## La2CoIrO6 (space group P21/c)
r2SCAN+U results
remark: may be too low, without LO-TO splitting
max. phonon frequency: 652 cm-1

## CsCeCuS3 (space group Cmcm)
r2SCAN+rVV10 results
max. phonon frequency: 333 cm-1
highest zone-centre LO frequency: 333 cm-1
centroid of the phonon DOS: 166 cm-1
first-moment Debye temperature: 319 K
largest gap in the vibrational density of states (VDOS): 40 cm-1
phonon zero-point energy EZP: 31.0 meV/atom

## RbCeS₂ (space group R3̄m)
r2SCAN+rVV10 results
max. phonon frequency: 282 cm-1
highest zone-centre LO frequency: 282 cm-1
centroid of the phonon DOS: 148 cm-1
first-moment Debye temperature: 284 K
largest gap in the vibrational density of states (VDOS): 28 cm-1
phonon zero-point energy EZP: 27.6 meV/atom

## BaCuSi₂P₃ (space group P2₁/m)
r2SCAN results
max. phonon frequency: 518 cm-1
centroid of the phonon DOS: 241 cm-1
first-moment Debye temperature: 462 K
largest gap in the vibrational density of states (VDOS): 24 cm-1
phonon zero-point energy EZP: 44.8 meV/atom
cV(298 K): 0.434 J g⁻¹ K⁻¹

## coesite (SiO₂)
r2SCAN results
max. phonon frequency: 1264 cm-1
highest zone-centre LO frequency: 1264 cm-1
centroid of the phonon DOS: 567 cm-1
first-moment Debye temperature: 1088 K
largest gap in the vibrational density of states (VDOS): 201 cm-1
phonon zero-point energy EZP: 105.5 meV/atom
experiment: Debye temperature = 666 K (single crystal, from elastic constants, mean sound speed from measured single-crystal elastic constants)

## matlockite-type BaHBr
r2SCAN+rVV10 results
max. phonon frequency: 970 cm-1
highest zone-centre LO frequency: 970 cm-1
centroid of the phonon DOS: 323 cm-1
first-moment Debye temperature: 620 K
largest gap in the vibrational density of states (VDOS): 586 cm-1
phonon zero-point energy EZP: 60.1 meV/atom

## D023 Pd₃In
r2SCAN results
max. phonon frequency: 203 cm-1
centroid of the phonon DOS: 129 cm-1
first-moment Debye temperature: 248 K
largest gap in the vibrational density of states (VDOS): 0 cm-1
phonon zero-point energy EZP: 24.1 meV/atom
cV(298 K): 0.222 J g⁻¹ K⁻¹

## C10H10MnN8O6 (space group P-1)
r2SCAN+rVV10 results
max. phonon frequency: 3465 cm-1
highest zone-centre LO frequency: 3465 cm-1
centroid of the phonon DOS: 1001 cm-1
first-moment Debye temperature: 1921 K
largest gap in the vibrational density of states (VDOS): 1198 cm-1
phonon zero-point energy EZP: 186.2 meV/atom